Simulation summary

Crystal & Symmetry & Theory & Remark & Result & observed \\
\hline
Ti4Co2Pd3Sn4 & P42/nmc & r²SCAN & the magnetic order is undecided & highest magnetic moment on any atom 1.38 Bohr magnetons; magnetization 0.10 T; abs((N_↑ − N_↓)/(N_↑ + N_↓)) at E$_F$ 55 %; energy advantage of parallel spin alignment over the best alternative arrangement 0.0 meV per magnetic atom & - \\
CaMnSnO$_4$ & Imma & r2SCAN+U & - & highest magnetic moment on any atom 4.26 Bohr magnetons; magnetization 0.00 T; energy advantage of parallel spin alignment over the best alternative arrangement -3 meV per magnetic atom & - \\
Cu3Mo2O9 & P-1 & r²SCAN & - & highest magnetic moment on any atom 0.65 Bohr magnetons; magnetization 0.00 T; energy advantage of parallel spin alignment over the best alternative arrangement -18 meV per magnetic atom & Cu3Mo2O9 (monoclinic P2_1/m, P21/m): ordered moment = 0.5 μB (for Cu, 1.6 K, neutron powder diffraction) \\
Ca$_2$VO$_3$ & P$\bar{3}$m1 & r2SCAN+U & - & highest magnetic moment on any atom 2.22 Bohr magnetons; magnetization 0.00 T; energy advantage of parallel spin alignment over the best alternative arrangement -101 meV per magnetic atom & - \\
La3Ir2O10 & C2/m & r²SCAN & - & highest magnetic moment on any atom 0.55 Bohr magnetons; magnetization 0.00 T; energy advantage of parallel spin alignment over the best alternative arrangement -15.4 meV per magnetic atom & - \\
FeCo4Ni & P-6 & r²SCAN & - & highest magnetic moment on any atom 2.87 Bohr magnetons; magnetization 1.87 T; abs((N_↑ − N_↓)/(N_↑ + N_↓)) at E$_F$ 74 %; energy advantage of parallel spin alignment over the best alternative arrangement 125 meV per magnetic atom & - \\
Lu2Fe3Al & R-3m & r²SCAN & - & highest magnetic moment on any atom 2.48 Bohr magnetons; magnetization 0.00 T; abs((N_↑ − N_↓)/(N_↑ + N_↓)) at E$_F$ 0.00 %; energy advantage of parallel spin alignment over the best alternative arrangement -59 meV per magnetic atom & - \\
Y$_2$CoVN$_4$ & Pmmm & r²SCAN & - & highest magnetic moment on any atom 1.31 Bohr magnetons; magnetization 0.00 T; abs((N_↑ − N_↓)/(N_↑ + N_↓)) at E$_F$ 0.00 %; energy advantage of parallel spin alignment over the best alternative arrangement -17 meV per magnetic atom & - \\
ordered Cs$_{0.5}$Li$_{0.5}$Ni$_6$SbO$_9$ & P1 & r2SCAN+U & - & highest magnetic moment on any atom 1.67 Bohr magnetons; magnetization 0.12 T; energy advantage of parallel spin alignment over the best alternative arrangement -66 meV per magnetic atom & - \\
Na$_2$CrF$_4$ & P2$_1$/c & r2SCAN+U & the magnetic order is undecided & highest magnetic moment on any atom 3.09 Bohr magnetons; magnetization 0.53 T; energy advantage of parallel spin alignment over the best alternative arrangement 1 meV per magnetic atom & - \\
BaMn$_2$CmO$_6$ & P4/mmm & r2SCAN+U & - & highest magnetic moment on any atom 6.64 Bohr magnetons; magnetization 0.00 T; abs((N_↑ − N_↓)/(N_↑ + N_↓)) at E$_F$ 100 %; energy advantage of parallel spin alignment over the best alternative arrangement -5 meV per magnetic atom & - \\
Mn$_2$CoNi$_2$ & C2/m & r²SCAN & - & highest magnetic moment on any atom 3.47 Bohr magnetons; magnetization 0.00 T; abs((N_↑ − N_↓)/(N_↑ + N_↓)) at E$_F$ 0.00 %; energy advantage of parallel spin alignment over the best alternative arrangement -46 meV per magnetic atom & - \\
TlPbO$_3$ & R$\bar{3}$ & r²SCAN & the magnetic order is undecided & highest magnetic moment on any atom 0.07 Bohr magnetons; magnetization 0.04 T; abs((N_↑ − N_↓)/(N_↑ + N_↓)) at E$_F$ 23 % & - \\
BaNpO$_4$ & Pbcm & r2SCAN+U & - & highest magnetic moment on any atom 0.93 Bohr magnetons; magnetization 0.00 T; energy advantage of parallel spin alignment over the best alternative arrangement -5 meV per magnetic atom & - \\
DyUN$_2$ & R$\bar{3}$m & r²SCAN & 4f moments left out & highest magnetic moment on any atom 1.73 Bohr magnetons; magnetization 0.00 T; abs((N_↑ − N_↓)/(N_↑ + N_↓)) at E$_F$ 0.00 %; energy advantage of parallel spin alignment over the best alternative arrangement -23 meV per magnetic atom & - \\
Li$_2$CoIn$_8$ & P4/mmm & r²SCAN & - & highest magnetic moment on any atom 0.80 Bohr magnetons; magnetization 0.00 T; abs((N_↑ − N_↓)/(N_↑ + N_↓)) at E$_F$ 0.00 %; energy advantage of parallel spin alignment over the best alternative arrangement -10 meV per magnetic atom & - \\
La$_5$Ni$_3$Ga$_2$Si$_3$IF & R3m & r2SCAN+rVV10 & the magnetic order is undecided & highest magnetic moment on any atom 0.12 Bohr magnetons; magnetization 0.01 T; abs((N_↑ − N_↓)/(N_↑ + N_↓)) at E$_F$ 19 %; energy advantage of parallel spin alignment over the best alternative arrangement 0.0 meV per magnetic atom & - \\
HfTi$_2$O$_5$ & Cmcm & HSE & - & highest magnetic moment on any atom 0.68 Bohr magnetons; magnetization 0.00 T; energy advantage of parallel spin alignment over the best alternative arrangement -9 meV per magnetic atom & - \\
PbCu$_2$O$_4$ & I4$_1$/a & r2SCAN+U & - & highest magnetic moment on any atom 0.63 Bohr magnetons; magnetization 0.00 T; energy advantage of parallel spin alignment over the best alternative arrangement -5 meV per magnetic atom & - \\
SrCo2GeN & Cmcm & r²SCAN & - & highest magnetic moment on any atom 1.26 Bohr magnetons; magnetization 0.00 T; abs((N_↑ − N_↓)/(N_↑ + N_↓)) at E$_F$ 0.00 %; energy advantage of parallel spin alignment over the best alternative arrangement -91 meV per magnetic atom & - \\
Ni$_2$Pd$_6$Te & Immm & r²SCAN & - & highest magnetic moment on any atom 1.08 Bohr magnetons; magnetization 0.22 T; abs((N_↑ − N_↓)/(N_↑ + N_↓)) at E$_F$ 42 %; energy advantage of parallel spin alignment over the best alternative arrangement 19.6 meV per magnetic atom & - \\
YbMn$_4$Be$_{10}$As$_{10}$ & C2/m & r²SCAN & - & highest magnetic moment on any atom 4.35 Bohr magnetons; magnetization 0.00 T; energy advantage of parallel spin alignment over the best alternative arrangement -35 meV per magnetic atom & - \\
Mg$_3$IrO$_6$ & R$\bar{3}$ & HSE & - & highest magnetic moment on any atom 1.29 Bohr magnetons; magnetization 0.00 T; energy advantage of parallel spin alignment over the best alternative arrangement -30 meV per magnetic atom & - \\
SnMo$_2$O$_5$ & C2/c & r2SCAN+rVV10 & - & highest magnetic moment on any atom 1.04 Bohr magnetons; magnetization 0.00 T; energy advantage of parallel spin alignment over the best alternative arrangement -120 meV per magnetic atom & - \\